Computed values

Task: estimate the r2SCAN meta-GGA result for MnSe6Ti3 (R-3, rhombohedral).
Answer: plasma frequency 1.87 eV, rms Fermi velocity 2.51 ×10⁵ m/s, resistivity times mean free path 37.2 ×10⁻¹⁶ Ω m², lowest plasma frequency 0.76 eV, highest plasma frequency 2.23 eV and resistivity times mean free path along best axis 26.8 ×10⁻¹⁶ Ω m²

Q: What does r2SCAN meta-GGA give for CrNa2Se4V (P2/m, monoclinic)?
A: The energy above hull is 1 meV/atom, the cohesive energy is 3.68 eV/atom and the density is 4.63 g/cm³.

Task: estimate the r2SCAN with HSE06 band edges result for a V3W gate electrode on ZrO2 (remark: a learned potential made the glass; doubtful).
Answer: hole barrier 3.98 eV

Q: What does r2SCAN+rVV10 give for Cl4CsKPb (I4mm, tetragonal)?
A: The distance to the next valence band is 1.43 eV.

Task: estimate the r2SCAN meta-GGA result for CuGaV2 (P4/mmm, tetragonal).
Answer: volume 13.3 Å³ per atom

Q: What does r2SCAN meta-GGA give for Nd7O24Ru8Th (Pm, monoclinic)?
A: The volume is 12.2 Å³ per atom.

Task: estimate the r2SCAN meta-GGA result for the (110) surface of chalcopyrite TlCuS2 (I-42d) (ending in S over TlCu).
Answer: tensile surface stress averaged over directions 0.0 N/m

Task: estimate the r2SCAN meta-GGA result for Al2PtSc8 (Immm, orthorhombic).
Answer: formation energy -0.43 eV per atom

Task: estimate the DFT (PBEsol) result for ordered Al0.5In0.375Ga0.125 (P4/mmm, tetragonal) (remark: without LO-TO splitting).
Answer: highest zone-center phonon 219 cm⁻¹

Q: What does DFT (PBEsol) give for CsCl-type CoFe?
A: The volume is 10.9 Å³ per atom.
As measured, it has a volume of 11.66 Å³/atom (diffraction).

Task: estimate the HSE06 hybrid DFT result for a random alloy of InxGa1−xAs (x = 0.244) (F-43m, cubic).
Answer: calculated band gap with spin-orbit coupling 1.00 eV and calculated gap bowing 0.56 eV

Q: What does r2SCAN meta-GGA give for BaO5PdTb2 (P4/mbm, tetragonal)?
A: The rms displacement at 298 K (O, c) is 0.084 Å and the rms displacement at 298 K (O, perpendicular to c) is 0.091 Å.

Task: estimate the r2SCAN meta-GGA result for LaNRu2Sb (Cmcm, orthorhombic).
Answer: elastic constant (C11) 194 GPa, elastic constant (C12) 115 GPa, elastic constant (C13) 107 GPa, elastic constant (C22) 241 GPa, elastic constant (C23) 111 GPa and elastic constant (C33) 247 GPa

Q: What does HSE06 with spin–orbit coupling give for GaAs0.25Sb0.75/In0.3125Al0.6875P on In0.3125Ga0.6875As(001)?
A: The electron barrier from the first layer into the second is -0.237 eV, the hole barrier from the first layer into the second is 1.37 eV, the calculated first layer's gap is 0.692 eV and the calculated second layer's gap is 1.83 eV.

Q: What does r2SCAN meta-GGA give for a neutral plutonium vacancy (VPu) in Na4PuO4(OH)3·2H2O (P-1, triclinic) (Pu-rich)?
A: The unrelaxed formation energy is 21.40 eV and the change of net moment is -4 μB.

Q: What does r2SCAN meta-GGA give for gamma-GeMg2O4 (remark: with most of the surface rearranged)?
A: The elongation of the equilibrium shape is 1, the flatness of the equilibrium shape is 1, the share of the equilibrium shape on its main form of face is 43 %, the mean surface energy of the equilibrium shape is 1.83 J/m², the formation energy of a 5 nm particle is -2.432 eV per atom and the sphericity of the equilibrium shape is 0.958.

Task: estimate the r2SCAN meta-GGA result for MoPd2Ti3 (Cmmm, orthorhombic).
Answer: plasma frequency 3.43 eV, rms Fermi velocity 2.79 ×10⁵ m/s, resistivity times mean free path 12.6 ×10⁻¹⁶ Ω m², lowest plasma frequency 3.28 eV, highest plasma frequency 3.69 eV and resistivity times mean free path along best axis 11.6 ×10⁻¹⁶ Ω m²

Q: What does r2SCAN+rVV10 give for Cs2N4O14U (P21/c, monoclinic)?
A: The shear modulus is 11 GPa and the Young's modulus is 28 GPa.

Q: What does r2SCAN meta-GGA give for a (010)-oriented B4Fe3Mn surface (Pmm2, orthorhombic) (outermost layer MnFeB2, subsurface Fe2B2 and, on the other side, outermost layer Fe2B2, subsurface MnFeB2)?
A: The mean surface energy is 3.20 J/m² and the mean tensile surface stress averaged over directions is 1.4 N/m.

Task: estimate the r2SCAN+rVV10 with HSE06 band edges result for a strontium vacancy (VSr) in In2Se4Sr (Fddd, orthorhombic) (site 8b at 0.12 0.12 0.62, in the growth that favours it most).
Answer: formation energy with Fermi level at valence band top (charge +2) 0.81 eV, formation energy with Fermi level at valence band top (charge +1) 2.25 eV, formation energy with Fermi level at valence band top (charge 0) 2.01 eV, formation energy with Fermi level at valence band top (charge -1) 2.87 eV and formation energy with Fermi level at valence band top (charge -2) 3.73 eV

Q: What does HSE12s give for a (11-20)-oriented BiKSSe surface (R3m, rhombohedral) (4.2 Å film)?
A: The surface electron affinity is 2.08 eV.

Q: What does HSE06 hybrid DFT give for Ba2NdO6Sb (R-3, rhombohedral) (remark: 4f levels left out)?
A: The calculated least direct gap is 5.91 eV and the calculated band gap with spin-orbit coupling is 5.81 eV.

Task: estimate the r2SCAN meta-GGA result for MgN2Ta (I41/amd, tetragonal).
Answer: interband ε2 (3 eV) 5.7 and interband ε2 (5 eV) 4.5

Q: What does r2SCAN+rVV10 and PBEsol+U give for MnSnTe4Tl2 (I-42m, tetragonal)?
A: The highest polar longitudinal frequency is 203 cm-1.